Computed values

We ran r2SCAN+rVV10 on Cs2Ag2PuSe4 (C2/m) and found that its net magnetic moment is 0.00 μB per atom.
We ran r²SCAN on Ag₂ZnSn (P4/mmm, tetragonal) and found that its field gradient Vzz (Sn) is 7.79 ×10²¹ V/m² and its field gradient's asymmetry (Sn) is 0.00.
We ran r²SCAN on NbW₂Mo₈ (C2/m, monoclinic) and found that its states at the Fermi level is 0.46 per eV per atom.
When ZrTi₂Sn (Cmcm, orthorhombic) is calculated with r²SCAN, the elastic constant (C11) is 152 GPa, the elastic constant (C12) is 83.3 GPa, the elastic constant (C13) is 103 GPa, the elastic constant (C22) is 205 GPa, the elastic constant (C23) is 74.6 GPa and the elastic constant (C33) is 150 GPa.
We ran r²SCAN on TlGdW₂O₈ (P-3m1, trigonal) and found that its hole mass (in the ab plane) is 26 m_e and its hole mass (along c) is 1.0 m_e.
When AgGa₂S₄ (P-42m, tetragonal) is calculated with r²SCAN, the absorption of a small sphere in water (400 to 700 nm) is 4.4 μm²/μm³ and the absorption of a small sphere in water (700 to 1350 nm) is 16 μm²/μm³.
As measured, GaP (P63mc) has a band gap of 2.19 eV (nanostructure, film, 10 K, photoluminescence excitation). We ran TASK on wurtzite GaP (P6₃mc, hexagonal) ((10-10) in-plane biaxial strain of +0.75%) and found that its calculated smallest direct gap is 2.253 eV.
When FeMo₂Mn (F-43m, cubic) is calculated with GGA-PBEsol, the lowest optical phonon at the zone centre (negative if imaginary) is 194.6 cm⁻¹.
When La on Hf's site next to La on Hf's site in HfO2 (Pca21) is calculated with PBE0 (remark: the host may rearrange around La_Hf–La_Hf(+1)), the transition level above valence band (+1/0) is 1.07 eV.
When orthorhombic Si₂N₂O(110)/t-HfO₂(001) is calculated with r2SCAN+rVV10 with HSE06 band edges, the valence offset (film less substrate) is 1.72 eV and the conduction offset (film less substrate) is 2.07 eV.
When RbCuMnCl₅ (C2/c, monoclinic) is calculated with r2SCAN+U+rVV10 shifted to the HSE06 gap, the refractive index at long wavelengths is 2.17, the electronic permittivity is 4.72, the refractive index at 589 nm is 1.64, the birefringence at long wavelengths is 0.452, the birefringence at 589 nm is 1.274 and the onset of direct absorption at 1 per μm is 1.32 eV.
When Ca₂Ir₄InSn₃ (P-4m2, tetragonal) is calculated with r²SCAN, the states at the Fermi level is 0.42 per eV per atom.